Computed values

MoSe2 (space group P-6m2); DFT-HSE06; computed direct band gap 1.90 eV; computed band gap including spin-orbit coupling 1.77 eV [observed: MoSe2 (2H, P63/mmc): smallest direct gap = 1.6 eV; MoSe2 (P-6m2): optical gap = 1.54 eV (film, 1 layer, room-temperature photoluminescence)]
Pb3Ga3SbSi2O14 (space group P321); DFT-r2SCAN; Vzz(Sb) -3.35 ×10²¹ V/m²; asymmetry parameter of the electric field gradient at Sb 0.00; magnitude of the Sb quadrupole coupling constant 44.0 MHz; highest-frequency Sb NQR line 13.2 MHz; Vzz(Si) -2.25 ×10²¹ V/m²; asymmetry parameter of the electric field gradient at Si 0.00
Zn4(P2S6)3(001) surface (space group C2/m), terminated by 3 S over 2 S, from the bulk band edges; DFT-HSE06; surface ionization potential 6.71 eV
Ta3Nb2CN4 (space group P3m1); DFT-PBEsol; lowest zone-center optical phonon frequency (negative if imaginary) 85.02 1/cm; basal-plane ρe-ph at 300 K 15.93 μΩ cm; λe-ph 0.214; electronic mean free path at T = 300 K 8.912 nm
AlTaVO6 (space group P4_2nm); DFT-HSE06; magnitude of the largest V magnetic moment within atomic spheres 0.81 μB
LaNiP (space group P6_3/mmc), Pd_Ni defect, 1 in 12; DFT-HSE06; DOS within ~0.4 eV of EF 0.345 states/eV per atom
cubic InP (space group F-43m), Mg_In-C_P; DFT-HSE06; net spin moment at charge -1 1 μB; net spin moment at charge -2 0 μB
HfO2(010) [Pbca]/La2Si2O7(011) interface; r2SCAN+rVV10; interfacial work of separation 1.04 J/m2; shortest distance across the interface 1.99 Å; interface dipole 1.72 eV
Fe2Co2Ge (space group R-3m); DFT-r2SCAN; net magnetization 1.63 μB per atom
HgIn4As4Se (space group R3m); r2SCAN+rVV10; g(EF) 0.001 per eV per atom
pyrochlore La2Hf2O7 (space group Fd-3m); TASK; computed energy difference ΔEg between the smallest direct and fundamental band gaps in TASK 0.07 eV
Ni2Pt3O8 (space group C2/m); r2SCAN+U shifted to the HSE06 gap; threshold energy for direct absorption of 1 per micrometer 2.97 eV; computed absorption edge offset above Eg 0.19 eV; threshold energy for direct absorption of 10 per micrometer 3.49 eV; direct-transition absorption coefficient α(589 nm) 0.00 per μm; theoretical maximum power conversion efficiency of a 0.5 μm thick solar cell from direct absorption 4.6 %
Gd2SnO5 (space group P212121); r2SCAN+rVV10; cell volume per atom 13.5 A^3/atom
BaZnF4 (space group Cmc21), (100) surface, ending in BaZnF4 over BaZnF4; DFT-r2SCAN; outward relaxation of surface Ba atoms relative to the slab center -0.12 Å; outward relaxation of surface Zn atoms relative to the slab center -0.13 Å
I-42d CuBS2(110) on R3m MoS2(0001); r2SCAN+rVV10 with HSE06 band edges; barrier height for holes going from CuBS2 to MoS2 -0.36 eV; barrier height for electrons going from MoS2 to CuBS2 0.96 eV
Li5V2N5 (space group C2/m); DFT-r2SCAN; cell volume per atom 9.8 A^3/atom
GaTeS3 (space group P21/c), at 300 K; r2SCAN+rVV10; median velocity of phonons carrying heat along the worst-conducting direction 1.1 km/s; median lifetime of heat-carrying phonons along the direction of lowest thermal conductivity 8.1 ps
Sr2GaSi (space group Amm2); DFT-r2SCAN; average Bader volume of Sr 22.2 Å^3; average Bader volume of Ga 35.2 Å^3; average Bader volume of Si 38.0 Å^3
La3Ir3Ga2 (space group Cmcm); DFT-r2SCAN; closest Ir–Ga contact distance 2.56 Å; closest La–Ir contact distance 2.88 Å
Ce2O(CN2)2 (space group C2/c); DFT-r2SCAN; magnetization 0.19 T
TiCoP (space group Pnma); r2SCAN+SOC (remark: The undoped crystal's own electrons and holes change the coefficient by 10 μV/K or more up to 10²¹ per cm³ at 300 K, up to 10²¹ at 600 K and up to 10²¹ at 900 K, and the second set's often at heavier doping and lower temperature too. Those values, of which some even have their sign reversed, hang on the overlap, and on giving electrons and holes the same relaxation time. r2SCAN can close a real gap. HSE06 gives these bands no gap); intrinsic electrical conductivity in the c direction divided by the relaxation time at 300 K 23 ×10¹⁸ per Ω m s; intrinsic electrical conductivity in the c direction divided by the relaxation time at 600 K 32 ×10¹⁸ per Ω m s; intrinsic electrical conductivity in the c direction divided by the relaxation time at 900 K 39 ×10¹⁸ per Ω m s
C6H4BrAsO2 (space group P1), at 2 GPa; r2SCAN+rVV10; computed band-gap energy 2.32 eV
BaRuO4 (space group Pnma); DFT-r2SCAN; net magnetization 0.00 μB per atom
Mg9In2Bi (space group P4/mmm); DFT-r2SCAN; ΔEf -0.11 eV atom⁻¹